DFT results

At the r²SCAN+U level, monoclinic CsMoCl₃ (cesium molybdenum chloride) [C2/c] shows a formation energy of -1.6 eV/atom.
According to GGA-PBE, cubic intermetallic Pt₇Li [Fm3̄m] has a formation energy of -0.3 eV/atom.
According to r²SCAN, monoclinic TlSbS₂ (thallium antimony disulfide) [C2/c] has an electronic permittivity of 9.17. Measurements on TlSbS2 (P-1) find an electronic permittivity of 10.732 (300 K, refractive index dispersion).
According to r²SCAN, hexagonal Y₂CuSi₃ (yttrium copper silicide) [P6/mmm] has a density of 4.82 g/cm³, an energy above competing phases of 12 meV/atom, a cohesive energy of 5.14 eV/atom and a states at Fermi level of 0.31 per eV per atom.
According to r²SCAN+D4, AgHgAlSe3 [C2221] has a density-of-states mass of the electrons of 0.18 mₑ, an electrons' least distance to the next band, among the states near their edge of 0.87 eV, an electron mass in the lightest direction of 0.16 mₑ, an electron mass in the heaviest direction of 0.23 mₑ, an electrons' distance to the next band at their edge of 0.96 eV and a density-of-states mass of the holes of 5.28 mₑ.
According to HSE, orthorhombic Li₂Ge₂O₅ (lithium digermanate) [Ccc2] has a calculated least direct gap of 5.48 eV.
According to PBEsol, at 300 K with vibrations, tetragonal Mg₂Ir₅ZnB₂ (magnesium iridium zinc boride) [P4/mbm] has a volume at 300 K with vibrations by PBEsol of 12.88 Å³ per atom.
According to LAK, C49 TiSi2 [Cmcm] has a volume of 14 Å³/atom. In the lab, TiSi2 (Fddd) shows a volume of 14.14 Å³/atom (diffraction).
At the DD-r²SCANH level, triclinic NaB₂CO₅ [P1] shows a calculated band gap of 9.0 eV.
According to r²SCAN+U, monoclinic BiMnO₃ (bismuth manganese trioxide) [Cc] has a largest atomic moment of 3.45 μB, a magnetisation of 0.75 T, a size of the spin polarisation at Fermi level of 100 % and a lead of parallel spins over the best other order of 20 meV per magnetic atom. When BiMnO3 (monoclinic perovskite, C2) is measured, the ordered moment is 3.2 μB (for Mn, 20 K, neutron powder diffraction). When BiMnO3 (monoclinic perovskite, C2/c) is measured, the saturation moment per atom is 0.72 μB.
At the r²SCANh level, RhH2 [Fm-3m] shows a calculated band gap of 0.0 eV.
At the r²SCAN level, NaCuVS3 [Pnma] shows a volume of 19 Å³/atom.
At the SCAN level, rhombohedral HfSiC₂ [R3m] (+2.4% equibiaxial strain in (0001), other strain components zero) shows a calculated band gap of 1.6 eV.
According to GGA-PBEsol, Ta3HfC4 [P4/mmm] has an elastic constant C33 of 691.3 GPa, an elastic constant C44 of 181.8 GPa, a Poisson's ratio (Hill average) of 0.223, a longitudinal speed of sound in a polycrystal of 6.575 km/s, a transverse speed of sound in a polycrystal of 3.927 km/s and an elastic Debye temperature of 577.8 K.
At the PET-OMat-S (machine-learned potential) level, D022 titanium trialuminide (remark: without LO-TO splitting) shows a highest zone-center phonon frequency of 340 cm-1.
At the GGA-PBEsol level, LiMg4In [Amm2] shows a phonon-limited resistivity at 300 K of 8 μΩ cm.
At the r²SCAN+rVV10 level, rhombohedral Ra₂Cd₆As₅ (radium cadmium arsenide) [R3̄m] shows a volume of 27 Å³/atom.
According to r²SCAN, ThAuPo [P4/nmm] has a formation energy of -0.9 eV/atom.
According to GGA-PBEsol, rhombohedral MgGeN₂ (magnesium germanium nitride) [R3m] (under biaxial strain of -1.5% in the (0001) plane) has an elastic Debye temperature of 585.5 K.
At the PBEsol on HSE06 bands + spin-orbit coupling level, wurtzite boron monophosphide (4 GPa) shows a hole mobility at 300 K (along c) of 1642 cm²/(V s). As measured, BP (sphalerite, low-temperature, F-43m) at ambient pressure has a hole mobility of 70 cm²/(V s) (298 K).
At the MACE-MPA-0 (machine-learned potential) level, tetragonal intermetallic RhNiAl₂ [P4/mmm] (remark: without LO-TO splitting) shows a highest zone-center phonon frequency of 367 cm-1.
At the AM05 level, Pd [Fm-3m] (at 8 GPa) shows a calculated band gap of 0.0 eV. In the lab, Pd (Fm-3m) at ambient pressure shows a band gap of 0 eV (a metal, no gap).
According to r²SCAN, B2 NiGa [Pm-3m] has a bulk modulus of 177 GPa.
According to r²SCAN, orthorhombic Lu₃BO₆ [Cmc2₁] has a calculated band gap of 5.1 eV.